Calculated properties

L12 Pd3Ti
functional: PBEsol
remark: doubtful
mean density of states in a window of roughly ±0.2 eV centred on E_F: 0.326 states/eV per atom

YAuO2 (space group P63/mmc), on the lattice of YAgO2
functional: PBEsol
mean NN distance: 2.086 angstrom
⟨d_NN⟩ (Au site, 2-fold coordination): 2.027 angstrom

wurtzite ZnS (space group P63mc), -3% [0001] uniaxial strain
functional: PBEsol
direction-averaged hole mass m_h (harmonic mean): 0.379 m_0
ΔE vs. the undeformed cell: 7.089 meV per atom
uniaxial stress (tension positive): -3.810 GPa
experimental value: unstrained ZnS (P63mc): hole mass 1.4 m_e (along c, top)

UTiO5 (space group Pbcm)
functional: HSE06+D3
calculated minimum direct band gap: 2.74 eV
crystal density: 6.72 g/cm3
E_compound − E_competing phases: 158 meV per atom

Th3O4S2 (space group I4/mmm)
functional: r²SCAN+rVV10
crystal density: 9.15 g/cm3
E_compound − E_competing phases: 2 meV per atom
E_coh: 7.75 eV/atom

Tm6In2B (space group Fm-3m)
functional: r²SCAN
volume: 25.5 Å³/atom

MgGa2GeO6 (space group R3)
functional: r²SCAN
net magnetic moment μ: 0.00 μ_B/atom

Mo2S3Se (space group C2/m), 2D slab, 2 monolayers
functional: PBE+D3(BJ)
cleaving energy: 0.54 J/m^2

MnRuO3 (space group R-3)
functional: r²SCAN+U
crystal density: 6.23 g/cm3
density of states at the Fermi level: 0.442 per eV per atom

PdS (space group P42/mmc)
functional: SCAN
formation energy from the elements: -0.51 eV/atom
experimental value: PdS (P42/m): formation enthalpy -75 kJ/mol

KLi2Sb (space group Fm-3m)
functional: PBE0@PBE
calculated electronic band gap: 2.69 eV

CaIrZnH6 (space group F-43m)
functional: r²SCAN
volume: 9.6 Å³/atom

K3FeO4 (space group Pnma)
functional: r²SCAN+U
crystal density: 2.90 g/cm3
E_compound − E_competing phases: 14 meV per atom

RbTlSe (space group P3m1)
functional: r²SCAN+rVV10
bulk modulus B: 19 GPa

hcp Cd
functional: PBEsol
wavenumber of the lowest-lying optical phonon at the Brillouin zone centre (negative if imaginary): 36.98 cm-1

TiCuAl (space group I4mm)
functional: r²SCAN
wavenumber of the lowest-lying optical phonon at the Brillouin zone centre (negative if imaginary): 188.9 cm-1

Na2MgGeTe4 (space group I-42m)
functional: HSE06
calculated minimum direct band gap: 0.87 eV

AlB2-type HfB2 (space group P6/mmm)
functional: PET-OMAD-S (machine-learned potential)
formation energy from the elements: -1.05 eV/atom
experimental value: formation enthalpy -80 kcal/mol (298 K)

ZrAlGe (space group Cmcm)
functional: r²SCAN
net magnetic moment μ: 0.00 μ_B/atom

BaMg2Sb2 (space group P-3m1)
functional: PBE+D3
calculated direct band gap: 1.544 eV

CuAu-ordered GaAlAs2 (space group P-4m2), +0.8% uniaxial strain along [001]
functional: CHGNet 0.3.0 (machine-learned potential)
volume: 23.7 Å³/atom

CuI:Li,Ag ([Li] = 10^18 cm⁻³, [Ag] = 10^19.5 cm⁻³) grown at 150 °C with anion share 0
functional: VASP (PBEsol with hybrid band edges)
log₁₀ of the hole density in cm⁻³: 17.12
acceptor level above the valence band maximum: 0.150 eV
log10(compensating charge concentration [cm^-3]): 16.77
decimal logarithm of the solubility in atoms per cubic centimetre: 21.03
supersaturation (μ − μ_sat): -0.129 eV

SrBi2Te4 (space group R-3m)
functional: r²SCAN+rVV10
crystal density: 6.64 g/cm3
E_compound − E_competing phases: 42 meV per atom
E_coh: 3.17 eV/atom

ZrNb4 (space group I4/mmm)
functional: r²SCAN
crystal density: 8.10 g/cm3
E_coh: 6.22 eV/atom
density of states at the Fermi level: 1.559 per eV per atom